crystal, space group, case, functional, remark, result, experimental value
CaY2CuAu2In3, Amm2, -, r2SCAN, -, unscreened Drude plasma energy 4.09 eV; smallest principal Drude plasma energy ħω_p 2.97 eV; lowest plasmon energy 12.47 eV; negative of the ratio of the real to the imaginary part of the permittivity at 633 nm 0.34; solar absorptivity of the opaque material 39 %; fraction of daylight transmitted by a 10-nm-thick film 29 %, -
"interface of GaN with In0.0625Al0.25Ga0.6875N, coherently strained to (0001)-oriented GaN", -, -, HSE06 + SOC, this method failed a lab check: barrier for holes, VBO (GaN − In0.0625Al0.25Ga0.6875N) 0.141 eV, -
wadsleyite (Mg2SiO4), Imma, -, r2SCAN, -, average volume per atom 9.6 A^3/atom, volume 9.63 Å³/atom (diffraction)
Ba2BiCl, R-3m, -, HSE06, -, average volume per atom 41.4 A^3/atom, -
C8H6I4, P-1, pressurized to 4.5 GPa, PET-OMAD-S+D3(BJ) (machine-learned potential), without LO-TO splitting, highest phonon wavenumber at q = 0 (without LO–TO splitting) 3069 cm-1, -
ZrRu2IrB, P4/mmm, -, r2SCAN, -, asymmetry parameter of the electric field gradient at B 0.00, -
BiInTe, Pnma, "temperature: 600, bands: hse06, carriers: electrons, doping: 19", perturbation theory (r2SCAN), -, electronic dielectric constant supplied to AMSET 13.3, -
La2Nb2O5S2, I4/mmm, -, r2SCAN, -, average Bader volume of La 18.5 Å3; average Bader volume of Nb 10.9 Å3; average Bader volume of O 14.9 Å3; average Bader volume of S 25.5 Å3, -